Computed values

| formula | space group | system | functional | remark | estimated lowest 4f→5d absorption energy of Ce³⁺ [eV] |
|---|---|---|---|---|---|
| monoclinic YNaI4 | P2/c | - | r²SCAN+U ΔSCF, scaled to measurement | - | 3.14 |
| rhombohedral YKCs2H6 | R-3m | - | r²SCAN+U ΔSCF, scaled to measurement | - | 2.11 |
| monoclinic Gd2LiSiB3O10 | P21 | - | r²SCAN+U ΔSCF, scaled to measurement | - | 3.42 |
| orthorhombic AlLaBa2O5 | Pbcm | - | r²SCAN+U ΔSCF, scaled to measurement | - | 2.94 |
| orthorhombic SnLa2O5 | Pnma | - | r²SCAN+U ΔSCF, scaled to measurement | in a strongly distorted host | 2.35 |
| hexagonal Nb2Ba4O9 | P63/m | - | r²SCAN+U ΔSCF, scaled to measurement | - | 3.06 |
| BaMg2GaAlN4 | P2/m | - | PBEsol ΔSCF, scaled to measurement | - | 2.41 |
| cubic LuLiK2H6 | Fm-3m | - | PBEsol ΔSCF, scaled to measurement | in a strongly distorted host | 1.90 |
| orthorhombic Lu2GdH3O3 | Pnma | - | PBEsol ΔSCF, scaled to measurement | - | 2.52 |
| trigonal AcCa2PI4 | P3m1 | site: Ca | r²SCAN+U ΔSCF, scaled to measurement | - | 2.41 |